Computed values

Al2CoIr (P4/mmm) / PBEsol+DMFT / largest lasting moment of a d shell in the paramagnet 0.222 μB / largest instantaneous moment of a d shell 1.338 μB / mass enhancement of the quasiparticles 1.447
AlCa10NbO50Si10Ti8 (P-1) / r²SCAN / mean Bader charge (Ca) 1.64 e / mean Bader charge (Al) 2.61 e / mean Bader charge (Ti) 2.40 e / mean Bader charge (Nb) 2.93 e / mean Bader charge (Si) 3.31 e / mean Bader charge (O) -1.49 e
KGaSb4 (Pnma), temperature: 300 / Boltzmann equation in r2SCAN+rVV10 / mean lattice thermal conductivity at 300 K by the Boltzmann equation in r2SCAN 1.66 W/(m K) / lattice thermal conductivity in its worst direction at 300 K by the Boltzmann equation in r2SCAN 0.72 W/(m K) / ratio of the best direction's lattice thermal conductivity to the worst's at 300 K by the Boltzmann equation in r2SCAN 4.88 / mean width of the phonons, as a share of their frequency, at 300 K by the Boltzmann equation in r2SCAN 1.46 % / share of the lattice thermal conductivity that is tunnelling between modes at 300 K by the Boltzmann equation in r2SCAN 4.58 %
Y10RuGa3 (P63/mmc) / r²SCAN / nearest neighbours (Y–Ru) 2.76 Å / nearest neighbours (Y–Ga) 3.09 Å
DyNbO4 (I41/a) / HSE (remark: 4f levels left out) / theoretical band gap 5.45 eV [observed: DyNbO4 (monoclinic fergusonite, C2/c): band gap = 4.9 eV (powder, 300 K, diffuse reflectance)]
AlNbO4 (I-4m2) / r²SCAN / theoretical band gap 2.11 eV
AlGa7P8 (F-43m), holes / HSE06 + spin-orbit coupling / Seebeck coefficient at 900 K (doping 1e+18 per cm³) 682 μV/K / Seebeck coefficient at 900 K (doping 1e+19 per cm³) 484 μV/K / Seebeck coefficient at 900 K (doping 1e+20 per cm³) 290 μV/K / Seebeck coefficient at 900 K (doping 1e+21 per cm³) 116 μV/K
Ni16Y7 (I-42m) / r²SCAN / volume 15.4 Å³ per atom
hexagonal La2O3 (P-3m1), +1% uniaxial strain along [1-100] / GGA-PBEsol / lowest optical phonon at the zone centre (negative if imaginary) 103.5 cm⁻¹ / mean lattice thermal conductivity at 300 K 3.723 W/(m K) / lattice thermal conductivity across the c axis at 300 K 3.814 W/(m K) / lattice thermal conductivity along the c axis at 300 K 3.541 W/(m K) / mean lattice thermal conductivity at 300 K with a single isotope of each element 3.724 W/(m K)
C10H12O8 (P-1), at p = 1 GPa / HSE06+D3 / lattice constant a 4.823 Å / lattice constant b 7.071 Å / lattice constant c 8.470 Å / density 1.603 g/cm³ / mean distance to the nearest neighbour 1.166 Å / shortest distance from C to its first shell of neighbours 1.082 Å
Cu4Ga2Y3 (C2/m) / r²SCAN / nearest neighbours (Cu–Ga) 2.47 Å / nearest neighbours (Y–Cu) 2.88 Å
MgNaO2Rb, film, in (001) orientation,, ~9 Å thick, indexed on the ordered crystal's axes / GGA-PBEsol / lattice constant a 6.070 Å / lattice constant b 6.070 Å / mean distance to the nearest neighbour 2.164 Å / height between the outermost atoms 8.108 Å
GeN2Sr (Pbca) / HSE / theoretical least direct gap 3.87 eV / theoretical band gap with spin-orbit coupling 3.87 eV
FeCoGa (P-3m1) / r²SCAN / nearest neighbours (Co–Ga) 2.43 Å / nearest neighbours (Fe–Fe) 2.48 Å
BaMgSi (Pnma), (001) surface, ending in Ba over Si / r²SCAN (remark: The ionisation energy lies outside the usual range, so it may be wrong) / surface energy 0.77 J/m²
Au14CuMg (P4/mmm) / r²SCAN / formation energy -0.10 eV per atom
MnS2 (P-3m1), 600 K / r2SCAN+rVV10 / lattice thermal conductivity 17 W/(m K) / isotopically pure lattice thermal conductivity 17 W/(m K) / lattice thermal conductivity in 100 nm grains 12 W/(m K) / lattice thermal diffusivity 7.7 mm²/s / isochoric heat capacity 2.20 MJ/(m³ K) / heat capacity weighted anharmonic linewidth percent of frequency 0.96
zincblende GaN (F-43m) / GGA-PBEsol / volume 11.4 Å³ per atom [observed: GaN (P63mc): volume = 11.52 Å³/atom (diffraction)]
Ca2MgZn5 (Cmcm) / r²SCAN / width of hyperbolic range 0.00 eV / mean interband ε2 from 800 to 2500 nm 51
Cu2Ga2STe3 (C2), strained +1.8% in shear between [100] and [010] / HSE / lowest optical phonon at the zone centre (negative if imaginary) 61.23 cm⁻¹
SiSe2 (P21/c), Ru substituting for Si (site 2 of 2), 1 in 8 / rVV10 / substitution energy 1.78 eV
cubic NdSe(100)/C49 ZrSi2(010) / r2SCAN+rVV10 / shortest distance across 2.85 Å / contact potential -2.67 eV
CuFSrTe (P4/nmm), [100] axis strained uniaxially by -1.2% / CHGNet 0.3.0 (machine-learned potential) / energy relative to the unstrained cell 0.399 meV/atom / uniaxial stress, positive in tension -0.502 GPa
C16H14N4O2 (P-1) / r2SCAN+rVV10 / energy above hull 262 meV/atom / cohesive energy 5.09 eV/atom / density 1.45 g/cm³
AgCdCuSiTe4 (I-4), Mg-for-Cu substitution, at the chemical potential limit most favorable to the defect / r2SCAN+rVV10 with HSE06 band edges / formation energy with Fermi level in mid gap 0.75 eV
Y2PdTe3 (Pnma) / r2SCAN+rVV10 / mean electron effective mass 0.64 electron masses
Si2Te3 (P-31m), at 600 K / r2SCAN+rVV10 / lattice thermal conductivity within one 100 nm grain (a) 1.8 W/(m K) / lattice thermal conductivity within one 100 nm grain (b) 1.8 W/(m K) / lattice thermal conductivity within one 100 nm grain (c) 0.39 W/(m K)
BiO9Pu2Rb3 (C2) / r2SCAN+U / net magnetic moment 0.00 μB per atom
ZnAlRhO4 (Imma) / r²SCAN / volume 10.2 Å³ per atom
MoS2Te2W (P2/m), isolated sheet, layer number N = 1 / rVV10 / cleavage energy 0.46 J/m²
Ge5Ti3V3 (C2/m) / r²SCAN / electrons per atom (filled shells, Ge 4p) 3.0 / band centre from the Fermi level (filled shells, Ge 4p) -3.61 eV
Bi3GaO6 (Cmc21) / r²SCAN / mean Bader basin volume (Bi) 18.7 Å³ / mean Bader basin volume (Ga) 9.6 Å³ / mean Bader basin volume (O) 14.7 Å³